Computed values

| formula | space group | case | theory | remark | result | lab value |
|---|---|---|---|---|---|---|
| TaMnNi14 | P4/mmm | - | r²SCAN | - | μ0M 0.73 T; degree of spin polarisation at the Fermi energy -64 % | - |
| CaMgLa₂Ga₈ intermetallic | P-4m2 | (1+1) SL | HSE06 | - | N(E) within ~0.4 eV of EF 0.464 states/eV per atom | - |
| La₄IrZn intermetallic | F-43m | - | r²SCAN | - | real part of the dielectric function at 633 nm -13; dielectric loss factor ε″ at 633 nm wavelength 21 | - |
| NiGe (101) [Pnma]/Ba₂NF (0001) [R-3m] junction | - | - | r²SCAN+rVV10 | this method failed a lab check: work of separation | W_sep 0.920 J m⁻² | - |
| CrTa2F12 | P-1 | - | r²SCAN+U+rVV10 | - | net magnetic moment μ 0.27 μB per atom | - |
| Sr₄Ca₄Mg intermetallic | I4/mmm | - | r²SCAN | - | spectral reflectance R(λ) at 450 nm 59 %; spectral reflectance R(λ) at 550 nm 75 %; spectral reflectance R(λ) at 633 nm 75 %; spectral reflectance R(λ) at 650 nm 75 % | - |
| ordered In₀.₈₇₅Ga₀.₁₂₅P | F-43m | - | r²SCAN | - | single-axis r.m.s. amplitude of vibration of P at 0 K 4.9 pm; single-axis r.m.s. amplitude of vibration of P at 300 K 9.1 pm; single-axis r.m.s. amplitude of vibration of Ga at 0 K 4.4 pm; single-axis r.m.s. amplitude of vibration of Ga at 300 K 9.3 pm; single-axis r.m.s. amplitude of vibration of In at 0 K 4.0 pm; single-axis r.m.s. amplitude of vibration of In at 300 K 9.8 pm | - |
| K2NaLaF6 | P21/c | - | r²SCAN | - | Vzz(K) -1.45 ×10²¹ V/m²; K-site field-gradient asymmetry parameter 0.79; K quadrupolar coupling constant CQ (absolute value) 2.12 MHz; max. NQR freq. (K) 1.16 MHz; Vzz(Na) 0.21 ×10²¹ V/m²; Na-site field-gradient asymmetry parameter 0.93 | - |
| zirconium tin telluride (ZrSn₂Te₆) | P-3m1 | - | rev-vdW-DF2 | - | polycrystalline shear modulus in the Voigt-Reuss-Hill approximation 11.04 GPa; VRH-averaged elastic modulus E 28.75 GPa; elastic stiffness c11 58.71 GPa; elastic stiffness c12 20.81 GPa; elastic stiffness c13 16.16 GPa; elastic stiffness c33 22.43 GPa | - |
| CdZn₅Se₄Te₂ | P31m | -0.8% isotropic strain within the (0001) plane | r²SCAN | - | average volume per atom 25.3 Å3/atom | - |
| cesium rubidium potassium iodide (CsRbK₂I₄) | P2/m | - | HSE06 | - | theoretical direct gap Eg^dir 4.92 eV; theoretical SOC-corrected band gap 4.59 eV; theoretical direct band gap with SOC 4.59 eV | - |
| barium lutetium oxide (BaLu₂O₄) | Cmcm | at T = 300 K | r²SCAN | - | 50% thermal conductivity accumulation frequency at 100 nm grain size 90 cm-1; 90% thermal conductivity accumulation frequency at 100 nm grain size 172 cm-1 | - |
| B1 potassium chloride | - | - | r²SCAN+D4 | - | longitudinal sound velocity 4.12 km/s; transverse speed of sound 2.30 km/s; Debye temperature θD 235 K | longitudinal speed of sound = 3.92 km/s (298 K), transverse speed of sound = 2.18 km/s (sylvite), Debye temperature = 230 K (approximate) |
| C₁₅H₁₃ClN₂O₂S | P-1 | - | r²SCAN+rVV10 shifted to the HSE06 gap | - | absorption threshold for vertical transitions at α = 1 μm⁻¹ 3.23 eV; theoretical optical absorption onset relative to Eg 0.17 eV; absorption threshold for vertical transitions at α = 10 μm⁻¹ 3.24 eV; coefficient of direct absorption for 589 nm light 0.00 per μm; theoretical maximum power conversion efficiency of a 0.5 μm thick solar cell from direct absorption 2.4 % | - |
| CaCrP₂O₇ | P-1 | - | r²SCAN+U | - | rate of change of the top mode's frequency with pressure 5.8 cm-1/GPa; Grüneisen parameter of the highest-frequency mode 0.29; incompressibility 60 GPa | - |
| strontium cobalt tungstate | P-1 | - | r²SCAN+U | - | me* 2.20 m_e | - |
| ordered Hf₀.₅Zr₀.₅O₂ | Pc | tungsten on the hafnium site neighboring a hafnium monovacancy, alloy in an ordered configuration | HSE06 | W_Hf–v_Hf can rearrange into a lower defect; a level of W_Hf–v_Hf may be missing | total magnetization for charge state q = -2 0 μ_B; total magnetization for charge state q = -3 1 μ_B | - |
| strontium magnesium molybdate | I4/m | valence-band holes | HSE06 + SOC | - | peak thermoelectric power factor per relaxation time at 300 K 29 ×10¹⁰ W/(m K² s); peak thermoelectric power factor per relaxation time at 600 K 55 ×10¹⁰ W/(m K² s); peak thermoelectric power factor per relaxation time at 900 K 66 ×10¹⁰ W/(m K² s) | - |
| CsEuF3 | Pm-3m | - | r²SCAN | - | onset of interband transitions 1.87 eV; αs (opaque sample) 93 %; daylight transmission at 10 nm thickness 85 %; average interband ε₂ between 800 and 2500 nm 0.08 | - |
| magnesium lanthanum aluminum oxide (Mg₂La₃AlO₈) | Amm2 | - | MACE-MPA-0 (machine-learned potential) | - | ΔHf -2.95 eV per atom | - |
| CoNiCu3 | Fmm2 | Fmm2 order | r²SCAN | - | net magnetic moment μ 0.48 μB per atom | - |
| low cordierite Mg₂Al₄Si₅O₁₈(110) slab | - | terminated by a half layer of Al₂Si₂ over 4 O, from the bulk band edges | HSE06 | - | VBM depth below vacuum 8.32 eV | - |
| Bi4Si3O12 | I-43d | Co substituting for Si, 1 in 6 | HSE06 | doubtful | theoretical widest band gap in the vicinity of the Fermi level 2.197 eV | undoped Bi4Si3O12 (I-43d): optical gap = 4.35 eV (single crystal, transmission cut-off wavelength) |
| C₁₀H₁₈O₄Sn₂(100) slab | P-1 | terminated by H (out of H₃C₂O₂) over H₂C (out of H₃C), H, C, Sn, 2 H, H (out of H₃C), H₄O, C, H₃C, H₂C₂O₂ (out of H₃C₂O₂) and C | r²SCAN+rVV10 | - | perpendicular relaxation of the outermost hydrogen atoms away from the slab's central plane -0.12 Å | - |
| LiGaSTe | I212121 | - | PBEsol | - | ε∞ (isotropic average) 6.656; isotropically averaged refractive index n(λ → ∞) 2.580 | - |
| RbZn(HSeO₃)₂Br | P2/c | - | r²SCAN | - | effective mass of electrons normal to the (100) plane 1.1 m_e; effective mass of electrons along the crystallographic b axis 1.4 m_e; effective electron mass in the c direction 1.7 m_e | - |
| copper gallium selenide | I-42d | with the lattice vectors of CuInSe₂ | HSE06 | - | theoretical band gap Eg 0.98 eV | unstrained CuGaSe2 (chalcopyrite, I-42d): band gap = 1.7 eV (direct) |
| iron aluminum silicide (Fe₂AlSi) | P4/mmm | - | r²SCAN | - | width of the magnon spectrum 135 meV | - |
| Ac(OH)₃ | P6₃/m | - | r²SCAN | - | ΔHf -2.09 eV per atom | - |
| low-temperature orthorhombic La₂NiO₄(010) slab | - | terminated by O over La | r²SCAN+U | - | site-projected magnetic moment of the outermost Ni atoms 1.62 μ_B | - |
| NbIr | Cmmm | - | r²SCAN | without LO-TO splitting | top zone-centre optical mode 215 cm-1 | - |
| InGeTe₂ | R-3m | -1.5% isotropic strain within the (0001) plane | r²SCAN | - | frequency of the lowest Γ-point optical mode (negative values denote imaginary frequencies) 53.39 cm-1 | - |